Within PBE0, HgCdS2 in P3m1, No. 156 is found to have a theoretical Eg of 1.93 eV.

cubic AlAs (uniaxial strain ∥ [001]: +1.5%) was studied in GFN1-xTB (tight binding), where its cell volume per atom equals 21.8 Å^3/atom. Measurements on unstrained AlAs (F-43m) find a volume of 22.67 Å³/atom (diffraction).

Ge, doped with 10^19.25 cm⁻³ Ga, grown at 900 °C was studied in VASP (PBEsol), where its base-10 logarithm of the hole concentration per cm³ equals 19.28, its solid solubility as log10(atoms/cm³) equals 20.96 and its dopant chemical potential relative to saturation equals -0.987 eV.

Within r²SCAN+SOC, WTaTi2N2 in P4mm, No. 99 is found to have a mean density of states in a window of roughly ±0.2 eV centred on EF of 0.792 states/eV per atom.

Within G0W0 with spin-orbit coupling, Ba2Bi2O2S3 in C2/m is found to have a theoretical Eg of 2.19 eV.

rhombohedral KIO3 in R3m, No. 160 was studied in DD-r²SCANH with spin-orbit coupling, where its theoretical Eg equals 4.62 eV. Measurements on KIO3 (P1) find an optical gap of 4.02 eV (single crystal, 298 K, optical absorption edge).

Within HSE (33% exact exchange) with charged-cell correction, GaAs:Zn (N_Zn = 10^19.4 cm⁻³, T_growth = 1000 °C, anion share = 0.5) is found to have an acceptor ionization energy EA of 0.0236 eV.

PbRh3B in Pm-3m, No. 221 was studied in r2SCAN meta-GGA, where its density ρ equals 12.15 g/cc, its decomposition energy ΔEd (compound minus competing phases) equals 47 meV per atom, its E_coh per atom equals 5.29 eV/atom and its electronic DOS g(EF) equals 0.28 per eV per atom.

VKCl3 in P63/mmc, No. 194 was studied in r2SCAN meta-GGA, where its magnetic moment equals 0.00 μB/atom.

In2RhMg in Cmcm, No. 63 was studied in r2SCAN meta-GGA, where its magnetic moment equals 0.00 μB/atom.

Ni2La in I4/mmm, No. 139 was studied in DFT (PBE), where its theoretical Eg equals 0.00 eV. When Ni2La (phase not stated) is measured, the band gap is 0 eV (a metal, no gap).

Within DFT (PBEsol), NbW in P4/mmm (3 + 3 superlattice) is found to have a cell volume per atom of 16.5 Å^3/atom.

A free-standing 2D crystal of HfSeTe in P3m1, No. 156 (2L) was studied in PBE+D3(BJ), where its cleavage energy equals 0.48 J/m².

Within PBEsol on HSE06 bands + SOC, NaInSe2 in R-3m (+2.4% biaxial strain in the (0001) plane) is found to have an orientation-averaged electron mobility at 300 K of 146.5 cm2/V·s, a mean mobility of electrons parallel to the strained plane at T = 300 K of 159.1 cm2/V·s and an out-of-plane electron mobility at 300 K under in-plane strain of 121.3 cm2/V·s.

zinc blende ZnS was studied in HSE06@PBE, where its theoretical smallest direct gap equals 3.412 eV. Experiment gives it a band gap of 3.7 eV (zinc blende).

zinc blende ZnSe in F-43m, No. 216 was studied in r2SCAN meta-GGA, where its density ρ equals 5.27 g/cc, its decomposition energy ΔEd (compound minus competing phases) equals -527 meV per atom and its E_coh per atom equals 2.85 eV/atom. In the lab, it shows a density of 5.27 g/cm³ (300 K) and a cohesive energy of 2.58 eV per atom (bulk 3D crystal).